Calculated properties

crystal & symmetry & case & functional & compression modulus [GPa] & expt. \\
\hline
MgAgSb & F-43m & - & PET-OMAD-S (machine-learned potential) & 62 & - \\
Pd & Fm-3m & - & LDA & 228 & bulk modulus = 180.8 GPa (298 K, isothermal) \\
FeAl₂CrO₆ & No. 7 & - & r²SCAN+U & 236 & - \\
MgCdSe2 & P3m1 & - & PET-OMAD-S (machine-learned potential) & 47 & - \\
thallium gallium telluride & No. 140 & - & r²SCAN+rVV10 & 29 & - \\
wolframite-type iron orthoniobate & - & - & r²SCAN+U & 201 & - \\
LiCu₂Al & No. 225 & at the lattice parameters of LiAg₂Al & PBEsol & 32 & - \\
defect chalcopyrite ZnGa2Se4 & I-4 & - & PBEsol & 43 & ZnGa2Se4 (defect stannite, I-42m): bulk modulus = 47 GPa (powder, 300 K, high-pressure X-ray diffraction) \\
Mg₅InGa & No. 123 & - & PBEsol & 44 & - \\
NbV & Pm-3m & - & PBEsol & 187 & NbV (alloy, Im-3m): bulk modulus = 153.8 GPa (from elastic constants measured by in-situ neutron diffraction) \\
CmTa₄C₅ & No. 166 & - & r2SCAN & 276 & - \\
TiNbAlC & No. 187 & - & r2SCAN & 170 & TiNbAlC (alloy, P63/mmc): bulk modulus = 183 GPa (synchrotron XRD in diamond anvil cell) \\
beta-MgPd3 & Pm-3m & - & PBEsol & 152 & - \\
RhSnS & P21/c & - & r²SCAN+rVV10 & 131 & - \\
SrPd₂P₂ & No. 139 & - & PBEsol & 119 & - \\
SrHgO₂ & No. 166 & - & PBEsol & 62 & - \\